Computed values

At the r2SCAN and r2SCAN+rVV10 level, InSbSe [Cm] shows an index of refraction (polarization at polar angle 29° from z, azimuth 180° from x) of 2.605, an index of refraction (polarization at polar angle 61° from z, azimuth 0° from x) of 2.728 and a refractive index n_b (E ∥ b) of 2.977.

At the DFT-r2SCAN level, Cs2Ag2ZrTe4 [C222, orthorhombic] shows an index of refraction for a-polarized light of 2.446, a refractive index n_b (E ∥ b) of 2.286 and a n (E ∥ c) of 2.421.

According to DFT-r2SCAN, Cd4Te3Se [R3m, rhombohedral] has a n (E ⊥ c) of 2.713 and a n (E ∥ c) of 2.722.

According to DFT-r2SCAN, weberite-type Sm3TaO7 [C2221, orthorhombic] has an index of refraction for a-polarized light of 2.083, a refractive index n_b (E ∥ b) of 2.090 and a n (E ∥ c) of 2.051.

At the r2SCAN and r2SCAN+rVV10 level, CaMgP2Se6 [R3, rhombohedral] shows a n (E ⊥ c) of 2.510 and a n (E ∥ c) of 2.137.

At the DFT-r2SCAN level, δ1-lithium zinc phosphate shows an index of refraction for a-polarized light of 1.611, a refractive index n_b (E ∥ b) of 1.613 and a n (E ∥ c) of 1.601.

According to DFT-r2SCAN, Ca2CdP2 [Cmc21, orthorhombic] has an index of refraction for a-polarized light of 2.890, a refractive index n_b (E ∥ b) of 2.905 and a n (E ∥ c) of 2.851.

According to DFT-r2SCAN, Ca5Al6O14 [Cmc21] has an index of refraction for a-polarized light of 1.707, a refractive index n_b (E ∥ b) of 1.712 and a n (E ∥ c) of 1.706.

At the r2SCAN and r2SCAN+rVV10 level, C2H2O4Pb [P212121] shows an index of refraction for a-polarized light of 1.869, a refractive index n_b (E ∥ b) of 1.805 and a n (E ∥ c) of 1.836.

When Ag3SbS3 (R3c) is measured, the refractive index is 3.084 (at 671 nm, in the basal plane, lithium light) and the refractive index is 2.881 (pyrargyrite, at 671 nm, along c). At the DFT-r2SCAN level, pyrargyrite Ag3SbS3 [R3c] shows a n (E ⊥ c) of 2.973 and a n (E ∥ c) of 2.811.

According to DFT-r2SCAN, Y3GaO6 [Cmc21, orthorhombic] has an index of refraction for a-polarized light of 1.950, a refractive index n_b (E ∥ b) of 1.946 and a n (E ∥ c) of 1.985.